DFT results

| crystal | space group | case | method | remark | result | expt. |
|---|---|---|---|---|---|---|
| Tm2S3 | P-62m | - | r2SCAN | - | ΔH_f -2.24 eV atom⁻¹ | - |
| monoclinic C4H5N9Zn | No. 14 | small hole polaron | r2SCAN+rVV10 | - | self-trapping energy E_ST 1.02 eV; level position above the VBM 1.82 eV; lattice distortion energy 0.80 eV; barrier height for site-to-site hopping 0.34 eV | - |
| RbNa2F3 | Immm | - | HSE06 | - | theoretical band gap 7.66 eV | - |
| hexagonal GaB2 | No. 191 | - | PBEsol | - | volume per atom 9.3 A^3/atom | - |
| tetragonal BaSr2Hf2O7 | No. 139 | - | r2SCAN | - | G 86.7 GPa; Young's modulus (Y) 217 GPa; Poisson ratio 0.25; calculated density 7.21 g/cc; bulk modulus under hydrostatic loading 145 GPa; elastic anisotropy (universal index) 0.17 | - |
| VFe4CoSi2 | R3m | - | r2SCAN | - | volume per atom 11.1 A^3/atom | - |
| P4/nmm TaMoN (001) contact to P4_32_12 ZnP2 (001) | - | - | r2SCAN+rVV10 with HSE06 band edges | this method failed a lab check: a barrier's change between two metals on one substrate | barrier height Φ_Bn 0.82 eV; barrier height Φ_Bp 1.31 eV | - |
| monoclinic K3CeF7 | No. 8 | - | r2SCAN shifted to the HSE06 gap | - | long-wavelength limit of the optical refractive index n_∞ 1.45; high-frequency relative permittivity 2.12; real refractive index (589 nm) 1.47; long-wavelength Δn 0.011; birefringence at 589 nm 0.012; Abbe number (ν_d) 41 | - |
| cubic AuIn2 | No. 225 | at a temperature of 300 K | r2SCAN | - | median heat-carrier MFP 22 nm; median group speed of heat-conducting phonon modes 1.4 km s⁻¹; median τ of heat-carrying phonons 13 ps | - |
| monoclinic TmBiTe3 | No. 11 | - | r2SCAN+D4 | - | bulk modulus 24 GPa | - |
| rhombohedral SrZn3Sn3 | No. 166 | - | r2SCAN | - | maximum ρλ over the transport axes 57.4 ×10⁻¹⁶ Ω m² | - |
| monoclinic RbHTeOF4 | No. 15 | - | r2SCAN | - | energy above hull (E_hull) 0.0 meV per atom; E_coh 3.65 eV atom⁻¹; calculated density 3.86 g/cc; formation energy per atom including spin-orbit coupling -2.178 eV atom⁻¹ | - |
| monoclinic Mg3Al14O24 | No. 8 | v_Mg, crystallographic site 2a located at 0.51, 0, 0.76 | r2SCAN with HSE06 band edges | - | transition level ε(−/2−) measured from the VBM 2.07 eV; transition level ε(−/2−) measured down from the CBM 4.36 eV | - |
| orthorhombic SrNb8O14 | No. 55 | - | r2SCAN | - | volume per atom 12.3 A^3/atom | volume = 12.34 Å³/atom (diffraction) |
| triclinic CuInI3Br | No. 1 | - | r2SCAN+rVV10 | - | conduction-band effective mass 0.45 m₀ | - |
| monoclinic Zr2Se | No. 12 | - | r2SCAN | - | number of electrons in occupied 4d states per Zr atom 3.1; centroid of the occupied Zr 4d PDOS (E_F = 0) -1.72 eV; number of electrons in occupied 4p states per Se atom 4.5; centroid of the occupied Se 4p PDOS (E_F = 0) -4.49 eV | - |
| trigonal Rb2Al2Sb2O7 | No. 164 | electrons in the conduction band | r2SCAN with spin–orbit coupling | - | S at carrier concentration 1e+18 cm⁻³ and T = 300 K -518 μV K⁻¹; S at carrier concentration 1e+19 cm⁻³ and T = 300 K -322 μV K⁻¹; S at carrier concentration 1e+20 cm⁻³ and T = 300 K -145 μV K⁻¹; S at carrier concentration 1e+21 cm⁻³ and T = 300 K -42 μV K⁻¹ | - |
| NaAlGeO4 | I-4 | - | HSE06 | - | theoretical band gap 5.91 eV | - |
| rhombohedral copper metagermanate | No. 148 | (02-21) facet, Cu termination above O (out of CuO2), O (out of GeO2), O (out of GeO), Ge (out of GeO), GeO (out of GeO2), O, CuO (out of CuO2), Cu, O, O and GeO | r2SCAN | - | theoretical E_g(surface) 0.45 eV | - |
| amorphous 37In2O3-63SnO2 (mol%) | - | - | r2SCAN with HSE06's shift | a learned potential made the glass | optical constant n at 633 nm 2.112 | - |
| cubic LaPdAu4 | No. 216 | - | r2SCAN | - | volume-specific absorption cross-section σ_abs/V of a small sphere in H₂O (400–700 nm) 22 μm²/μm³; volume-specific absorption cross-section σ_abs/V of a small sphere in H₂O (700–1350 nm) 5.4 μm²/μm³ | - |
| P4_2/mmc PtS (112)/Cmcm Ta3N5 (001) heterojunction | - | - | r2SCAN+rVV10 with HSE06 band edges | - | valence-band offset (PtS minus Ta3N5) 0.618 eV; conduction-band offset (PtS minus Ta3N5) -0.0504 eV | - |
| monoclinic Mg2Pd5Au2 | No. 12 | - | r2SCAN | - | DOS at the Fermi level 0.40 per eV per atom | - |
| monoclinic Sc4SnGeSe2 | No. 10 | - | vdW-DF3-opt2 | - | volume per atom 21.4 A^3/atom | - |
| tetragonal Ag2AuAl | No. 129 | - | r2SCAN | - | ⟨q_Bader⟩(Ag) -0.09 e; ⟨q_Bader⟩(Au) -1.60 e; ⟨q_Bader⟩(Al) 1.78 e | - |
| monoclinic PdSnAs | No. 14 | - | r2SCAN | - | calculated density 8.10 g/cc; decomposition energy (negative if stable) 11 meV per atom; E_coh 3.74 eV atom⁻¹; total DOS at the Fermi energy 0.17 per eV per atom | - |
| monoclinic Ba2PtBi2 | No. 12 | - | r2SCAN+rVV10 | metallic, and in good metals electrons carry most of the heat | K/G 2.32; P-wave velocity V_P 2.68 km s⁻¹; transverse sound velocity 1.40 km s⁻¹; average elastic wave velocity v_m 1.57 km s⁻¹; Debye temperature T_D 145 K; minimum lattice contribution to the thermal conductivity 0.29 W/(m·K) | - |
| orthorhombic CeErTe3 | No. 63 | - | r2SCAN+rVV10 | - | valence-band separation E_v1 − E_v2 within the VBM spin channel 0.07 eV | - |
| orthorhombic ReIr2 | No. 63 | - | r2SCAN | - | volume-specific absorption cross-section σ_abs/V of a small sphere in H₂O (400–700 nm) 7.0 μm²/μm³; volume-specific absorption cross-section σ_abs/V of a small sphere in H₂O (700–1350 nm) 3.0 μm²/μm³ | - |
| rhombohedral Tl2MgSnO6 | No. 146 | - | r2SCAN | - | ⟨q_Bader⟩(Tl) 1.59 e; ⟨q_Bader⟩(Mg) 1.77 e; ⟨q_Bader⟩(Sn) 2.54 e; ⟨q_Bader⟩(O) -1.25 e | - |
| Zr0.25Hf0.75CuSi2 | No. 129 | statistically disordered mixed crystal | r2SCAN | - | average zirconium–copper nearest-neighbour (NN) separation 3.02 Å; average zirconium–silicon nearest-neighbour (NN) separation 2.77 Å; average hafnium–copper nearest-neighbour (NN) separation 3.01 Å; average hafnium–silicon nearest-neighbour (NN) separation 2.76 Å | - |
| orthorhombic NbCoSi | No. 62 | (001) facet, Nb termination above Si | r2SCAN | - | surface relaxation Δz of the outer Nb atoms (relative to the slab center, outward positive) -0.17 Å | - |